Crystal; Space group; Case; Functional; Result; lab value
amorphous Sb18Ga13Te45.5Se23.5; -; -; a learned potential; "specific mass 5.502 g/cm³; atomic density (N) 30.790 atoms/nm³; average coordination number 2.873"; -
pentlandite-type Co9Se8; -; -; r2SCAN meta-GGA; "G 47 GPa; Young's modulus (Y) 108 GPa"; -
Li2MgSi; P-43m, cubic; boron at the silicon position (B_Si); r²SCAN with HSE06 band edges; "(0/-) defect level above the top of the valence band 0.01 eV; (0/-) defect level below the bottom of the conduction band 0.49 eV"; -
tungsten(IV) oxide; P63/mmc, hexagonal; -; r²SCAN+rVV10; "volumetric mass density 10.60 g/cm³; energy relative to competing phases 55 meV atom⁻¹; cohesive energy per atom 6.79 eV atom⁻¹"; "WO2 (P21/c): cohesive energy = 6.71 eV per atom (heats of formation); WO2 (monoclinic, P21/c): density = 10.82 g/cm³ (X-ray density)"
Bi2WO4(TeO3)2; C2/c, monoclinic; -; r²SCAN and r²SCAN+rVV10; total (electronic + ionic) dielectric constant 24; -
TmBi2O4I; P4/mmm, tetragonal; at 300 K; r2SCAN meta-GGA; "median group velocity of heat-carrying phonons along the direction of highest thermal conductivity 1.7 km/s; τ_median of heat carriers along the axis of largest κ 9.5 ps"; -
YNi2Si2; P4/nmm, tetragonal; -; r²SCAN+rVV10; volume 15 A^3/atom; YNi2Si2 (I4/mmm): volume = 14.97 Å³/atom (diffraction)
Y6MgIn5; Cmmm, orthorhombic; -; r2SCAN meta-GGA; "L* (CIELAB colour) 81; CIELAB a* (+ red, − green) 1; CIELAB b* (+ yellow, − blue) -1; C* 1"; -